formula, source, cell volume V [Å³]
"CeN (Fm-3m, 8 atoms per cell, powder)", measured, 127
"Ba3NdRu2O9 (hexagonal BaTiO3 type, P63/mmc, Z = 2, X-ray diffraction)", measured, 449
"Cs2InAgCl6 (cubic double perovskite (elpasolite), Fm-3m, 40 atoms per cell, 300 K, powder XRD)", measured, 1150
"Cs3CaBiP4O14 (P212121, 92 atoms per cell, 293 K, diffraction)", measured, 1540
"LaAl4 (BaAl4 type, I4/mmm, 10 atoms per cell)", measured, 201
"CoSe2 (Pa-3, Z = 4, diffraction)", measured, 201
"HoSi2Ni10 (P4/nmm, 26 atoms per cell, diffraction)", measured, 311
"LuOOH (tetragonal, P-421m, 16 atoms per cell)", measured, 159
"Cu2CdGeSe4 (Pmn21, 16 atoms per cell, powder X-ray diffraction)", measured, 366
"LaAl2 (Fd-3m, 24 atoms per cell)", measured, 542
"Eu10(PO4)6Cl2 (apatite, P63/m, Z = 1)", measured, 606
"Ca (γ, hcp, P63/mmc, 2 atoms per cell, high-temperature phase)", measured, 87